| Formula | Space group | Theory | Computed band gap [eV] | measured |
|---|---|---|---|---|
| Rb2AlGaSiGe | Cm | WC | 0.16 | - |
| ZnB2O4 | R-3, #148 | HSE06 | 6.97 | - |
| C2N2O | Cmce, #64 | PBEsol0 | 7.28 | - |
| SrZnO2 | P3_121, #152 | PBEsol | 2.27 | SrZnO2 (Pnma): band gap 3.95 eV (nanostructure, optical absorption edge) |